[PBEsol+DMFT] CrFePt2 [Pmm2] (remark: not the ground state): largest lasting moment of a d shell in the paramagnet = 3.727 μB, largest instantaneous moment of a d shell = 3.923 μB
[r²SCAN+rVV10] RhGe [Pnma], +2.25% shear strain between [010] and [001]: theoretical band gap = 0.00 eV [lab value: unstrained RhGe (Pnma): band gap 0 eV (a metal, no gap)]
[DFT (r2SCAN)] Rh5Cu2SiB2 [P4/mbm, tetragonal]: nearest neighbours (Rh–B) = 2.13 Å, nearest neighbours (Rh–Si) = 2.46 Å, nearest neighbours (Cu–B) = 2.54 Å
[DFT (r2SCAN)] TaNb2B6 [P6/mmm, hexagonal]: permittivity at 633 nm (ε1) = -14, permittivity at 633 nm (ε2) = 20
[hybrid DFT (HSE06)] MgInGaSe4 [I-4, tetragonal]: theoretical band gap = 2.51 eV
[DFT (r2SCAN)] CsTlCu2Br3Cl [P1, triclinic], (001)-plane biaxial strain: +2.4%, cell clamped out of plane: lowest optical phonon at the zone centre (negative if imaginary) = 19.82 cm⁻¹, mean electronic relative permittivity = 3.269, long-wavelength refractive index (mean over directions) = 1.808
[r²SCAN + SOC] PbSO4 [Pnma], holes: Seebeck coefficient at 600 K (doping 1e+18 per cm³) = 783 μV/K, Seebeck coefficient at 600 K (doping 1e+19 per cm³) = 585 μV/K, Seebeck coefficient at 600 K (doping 1e+20 per cm³) = 387 μV/K, Seebeck coefficient at 600 K (doping 1e+21 per cm³) = 192 μV/K
[DD-RSH-CAM] Sr2O(CN2) [R-3m, rhombohedral], native strontium interstitial (remark: further charges may be stable): transition level above valence band (+2/+1) = 4.01 eV, transition level below conduction band (+2/+1) = 2.38 eV, transition level above valence band (+1/0) = 4.64 eV, transition level below conduction band (+1/0) = 1.75 eV
[DFT (r2SCAN)] Pr3Ni4Ge4 [Immm]: bulk modulus = 109 GPa
[r²SCAN + SOC] Fe2Co4Ga2C [I4/mmm, tetragonal]: orbital moments (spins along c, Co) = 0.031 μB, orbital moments (spins along a, Co) = 0.051 μB, orbital moments (spins along a, C) = 0.000 μB
[DFT (r2SCAN)] Ru2MnGa [P4/mmm, tetragonal]: interband ε2 (0.5 eV) = 32, interband ε2 (0.75 eV) = 46, interband ε2 (1 eV) = 42, interband ε2 (1.25 eV) = 45, interband ε2 (1.5 eV) = 37, interband ε2 (2 eV) = 26
[DFT (r2SCAN)] Ag7ZnF12 [R-3, rhombohedral]: resistivity times mean free path along worst axis = 108 ×10⁻¹⁶ Ω m², spin polarisation of current = -100 %
[r²SCAN+rVV10] K3Tl3SrI8 [R-3m]: volume = 45.1 Å³ per atom
[DFT (PBEsol)] SBN50 (BaSrNb4O12) [P2/m, monoclinic]: volume = 13.4 Å³ per atom
[DFT (r2SCAN)] Sc4RhZn2In [R-3m, rhombohedral]: mean Bader basin volume (Sc) = 11.9 Å³, mean Bader basin volume (Rh) = 29.4 Å³, mean Bader basin volume (Zn) = 22.5 Å³, mean Bader basin volume (In) = 29.6 Å³
[r²SCAN+rVV10] K2Cu2Cl7 [P-1]: theoretical band gap = 0.40 eV
[BEEF-vdW] TaTi3V2Cu2 [Pmm2]: energy of formation = 0.04 eV per atom
[r²SCAN with hybrid band edges] 4H-SiC–a-SrO interface (remark: a learned potential made the glass): hole barrier = 1.86 eV
[DFT (r2SCAN)] MnFe2Sn3 [Cmmm, orthorhombic], magnesium in an interstitial position: binding energy of one added Mg atom = -0.16 eV, voltage for one added Mg atom = -0.08 V, volume that one added Mg atom takes up = 11.6 Å³, change of the cell's net moment with one Mg atom added = 2.69 μB
[DFT (r2SCAN)] Ba4SrIr3O12 [C2/m, monoclinic]: theoretical band gap = 0.00 eV
[r²SCAN+U] Sr2FeGeO6 [Fm-3m, cubic]: mean Bader basin volume (Sr) = 14.9 Å³, mean Bader basin volume (Fe) = 6.8 Å³, mean Bader basin volume (Ge) = 6.0 Å³, mean Bader basin volume (O) = 11.8 Å³
[r²SCAN+U] MnNbMoO6 [P4_2nm, tetragonal]: quadrupole coupling size (Nb) = 84.6 MHz, highest NQR line (Nb) = 13.4 MHz, field gradient Vzz (Mo) = -1.63 ×10²¹ V/m², field gradient's asymmetry (Mo) = 0.65, quadrupole coupling size (Mo) = 0.866 MHz, highest NQR line (Mo) = 0.243 MHz
[HSE06 + SOC] indium monosulfide (InS) [P6_3/mmc, hexagonal], p-type transport: Seebeck coefficient at 900 K (doping 1e+18 per cm³) = 607 μV/K, Seebeck coefficient at 900 K (doping 1e+19 per cm³) = 409 μV/K, Seebeck coefficient at 900 K (doping 1e+20 per cm³) = 216 μV/K
[DFT (r2SCAN)] La2W3O12 [C2/c], at 600 K: lattice thermal conductivity (a) = 1.2 W/(m K), lattice thermal conductivity (b) = 1.1 W/(m K), lattice thermal conductivity (c) = 1.1 W/(m K)
[AK13] In2GaAlSb4 [R3m, rhombohedral]: hole mass (harmonic mean over directions) = 0.095 m_e
[r²SCAN+rVV10 with HSE06 band edges] Hg2CdTe2Se [Cmc2_1, orthorhombic], vacant selenium site (remark: further charges may be stable): transition level above valence band (+2/0) = 0.18 eV, transition level below conduction band (+2/0) = 0.30 eV
[DFT (r2SCAN)] Ba7Ta2Nb4O21 [R-3m]: mean Bader basin volume (Ba) = 21.6 Å³, mean Bader basin volume (Ta) = 9.2 Å³, mean Bader basin volume (Nb) = 9.7 Å³, mean Bader basin volume (O) = 13.1 Å³
[DFT (r2SCAN)] MnIr2Al3 [P4/mmm, tetragonal], (110)-plane biaxial strain: -3.6%, cell clamped out of plane (remark: doubtful): energy relative to the unstrained cell = 49.10 meV/atom, mean in-plane stress, positive in tension = -16.70 GPa
[r²SCAN+rVV10] C10H8N2O8 [P2_1/c, monoclinic]: hole mass (at 3° from a) = 4.9 m_e, hole mass (along b) = 7.7 m_e, hole mass (at 3° from the normal to the ab plane) = 29 m_e
[r²SCAN + SOC] SrCaLaSbO6 [Pc, monoclinic]: valence spin splitting = 4 meV, conduction spin splitting = 0.00 meV
[r²SCAN+rVV10] a-SnAlInOx (Sn:Al:In = 58:23:19) (remark: a learned potential made the glass): Cahill-Pohl minimum thermal conductivity at 300 K = 1.0 W/(m K), Cahill-Pohl minimum thermal conductivity at high temperature = 1.2 W/(m K), longitudinal speed of sound = 5.66 km/s, transverse speed of sound = 2.94 km/s
[GW (G₀W₀@r²SCAN)] rock-salt MnTe [Fm-3m]: theoretical least direct gap = 1.68 eV, theoretical band gap with spin-orbit coupling = 0.81 eV, quasiparticle weight at valence top = 0.74, quasiparticle weight at conduction bottom = 0.75 [lab value: MnTe (NiAs type, P63/mmc): smallest direct gap 1.3 eV (approximate), band gap 1.3 eV (bulk crystal)]